At the harmonic phonons (r2SCAN+U, with PBEsol+U's Born charges) level, Li3V2OF7 (space group Cm) shows a r²SCAN+U mean phonon frequency ⟨ω⟩ of 334 cm^-1, a maximum phonon frequency (r2SCAN+U) of 700 cm^-1, a zero-point energy (r2SCAN+U) of 62.0 meV per atom and a vibrational heat capacity C_v at 298 K from r2SCAN+U harmonic phonons of 257 J/(mol K).
According to PET-OMAD-S (machine-learned potential), D022 TiAl3 (space group I4/mmm) has a lowest optical-branch frequency at the BZ center (negative for an imaginary mode) of 200.5 cm^-1, an average linear thermal expansion coefficient at 300 K of 13.33 10⁻⁶/K, a CTE perpendicular to c at 300 K of 11.47 10⁻⁶/K, a c-axis coefficient of thermal expansion (CTE) at 300 K of 17.04 10⁻⁶/K, a mean Gruneisen parameter ⟨γ⟩ (300 K) of 1.708 and a C_P(T = 300 K) of 89.96 J/(mol K). In experiments on it, the linear thermal expansion coefficient is 14 10⁻⁶/K, the linear thermal expansion coefficient is 13.5 10⁻⁶/K and the heat capacity is 90.48 J/(mol K) (powder, 298.15 K, adiabatic calorimetry).
According to PET-MAD, harmonic, at constant volume, on a structure that the potential relaxed and DFT didn't, Zr3Al2C4 (space group R-3m, rhombohedral) has a MLIP harmonic C_V(298 K) of 166.5 J/(mol K).
According to LDA, zincblende ZnS (space group F-43m, cubic) has an average linear thermal expansion coefficient at 300 K of 5.988 10⁻⁶/K, a mean Gruneisen parameter ⟨γ⟩ (300 K) of 0.782, a C_P(T = 300 K) of 44.82 J/(mol K) and an entropy at 298.15 K of 57.08 J/(mol K). Experiment gives it a linear thermal expansion coefficient of 6.36 10⁻⁶/K (zincblende, 300 K), a Grüneisen parameter of -0.14 (zincblende, low-temperature limit, from thermal expansion), a heat capacity of 46 J/(mol K) (298.15 K, evaluated table of thermochemical data) and a standard entropy of 57.74 J/(mol K) (sphalerite, 298 K).
According to PET-OMAD, by thermodynamic integration, Zr5Pb3B (space group P63/mcm) has a melting temperature from a universal interatomic potential of 2093 K, a uMLIP-predicted latent heat of melting of 346.5 kJ/mol and a solid-to-liquid volume change predicted by a foundation-model potential of 9.5 %.
At the PBEsol, harmonic level, Tl2Ba2O3 (space group I2_13, cubic) shows a ratio of upper to lower edge frequency of the lowest phonon band gap (PBEsol, 1 if no gap) of 1, a zero-point vibrational energy calculated with PBEsol of 29.6 meV per atom and a PBEsol vibrational entropy S_vib at 298 K of 265.3 J/(mol K).
According to a learned potential, harmonic, at constant volume, on a structure that the potential relaxed and DFT didn't, YBi2O3Cl3 (space group C2/m, monoclinic) has a MLIP harmonic C_V(298 K) of 196.2 J/(mol K).
At the r2SCAN, quasi-harmonic to first order, at constant pressure, with the electrons' part, if any level, NaLi4LuSi2O8 (space group Pbcm, orthorhombic) shows a C_P (r²SCAN, T = 300 K) of 280 J/(mol K).
At the PBEsol, quasi-harmonic to first order, at constant pressure, with the electrons' part, if any level, LiIr2Ge (space group Fm-3m, cubic) shows an isobaric heat capacity C_p at 300 K (PBEsol) of 89.2 J/(mol K).
According to PBEsol, quasi-harmonic to first order, at constant pressure, with the electrons' part, if any, perovskite-type NdRh3B has an isobaric heat capacity C_p at 300 K (PBEsol) of 114.0 J/(mol K).
According to PBEsol, rock-salt CaS (space group Fm-3m) has an average linear thermal expansion coefficient at 300 K of 13.49 10⁻⁶/K, a mean Gruneisen parameter ⟨γ⟩ (300 K) of 1.464, a C_P(T = 300 K) of 46.78 J/(mol K) and an entropy at 298.15 K of 55.64 J/(mol K). In experiments on it, the linear thermal expansion coefficient is 13.4 10⁻⁶/K (295 to 723.15 K, high-temperature X-ray powder diffraction), the heat capacity is 47.4 J/(mol K) (300 K) and the standard entropy is 56.5 J/(mol K) (B1, 298 K).
According to PBEsol, quasi-harmonic to first order, at constant pressure, with the electrons' part, if any, PrTiN2 (space group Pmmn, orthorhombic) has an isobaric heat capacity C_p at 300 K (PBEsol) of 82.0 J/(mol K).